First-principles data

Compound; Symmetry; expt.; Functional; Enthalpy of formation [eV/atom]
C15 ScIr₂; Fd3̄m, #227; formation enthalpy -198.9 kJ/mol (powder, direct synthesis calorimetry); DFT (r2SCAN); -0.81